Compound  Space group  Functional  Result
Hf4Co2Zn5  P2/m  r2SCAN  (ρλ)_max (worst transport axis) 26.9 ×10⁻¹⁶ Ω m²
CuGaTeSe  Cc  r2SCAN  slope of Eg(T) at T = 300 K -0.26 meV/K; zero-point renormalization of the band gap -43 meV; total bandgap shift (zero-point + thermal) at 300 K -96 meV; change in band gap from 0 to 300 K -53 meV; mean ε∞ 10.60
MgIrAgIn  F-43m  PBEsol  D(E) averaged from about 0.2 eV below to about 0.2 eV above EF 0.398 states/eV per atom; average band velocity magnitude at EF 7.945 10⁵ m/s; shear modulus (VRH average) 31.77 GPa; E_VRH 88.15 GPa; c11 138.9 GPa; c12 125.8 GPa
ScCuZn4  Pmma  r2SCAN  unscreened Drude plasma frequency ħω_p 4.87 eV; lowest bare plasma energy over all polarisations 3.69 eV; energy of the lowest-lying plasmon 12.84 eV; quasi-static Q_LSPR (−ε1/ε2) at 633 nm 0.17; solar energy absorption of an opaque layer 37 %; visible transmittance T_vis at a film thickness of 10 nm 21 %
Mg2TiTaN4  P2/m  r2SCAN  magnitude of the Ta quadrupole coupling constant 405 MHz; highest nuclear quadrupole resonance frequency of tantalum 81.6 MHz
Mg2CdTeSe2  Cmc21  Boltzmann equation in r2SCAN+rVV10  wave-like tunneling fraction of the lattice thermal conductivity at 300 K from the Boltzmann transport equation with r2SCAN 2.10 %; lattice thermal conductivity anisotropy ratio κ_max/κ_min at 300 K (BTE, r2SCAN) 1.29; worst-direction phonon thermal conductivity kph at 300 K (Boltzmann transport, r2SCAN) 3.89 W/(m·K); mean relative phonon linewidth at 300 K (BTE, r2SCAN) 1.21 %; average lattice thermal conductivity at 300 K (r2SCAN+rVV10) 4.4 W/(m·K)
La3Zn4Al2  C2/m  r2SCAN  C11 102 GPa; C12 45.0 GPa; C13 38.8 GPa; C22 118 GPa; C23 28.7 GPa; C33 94.5 GPa
CaZnSiO4  Pnma  a hybrid's calculation of manganese's light (HSE06 ΔSCF on r2SCAN+U's structure, scaled to measurement)  photon energy of Mn(II) emission 1.83 eV